Laboratory data

Experiments find that Ca2NiWO6 (P21/c, by magnetic susceptibility, on a polycrystal) has a Néel temperature of 52 K.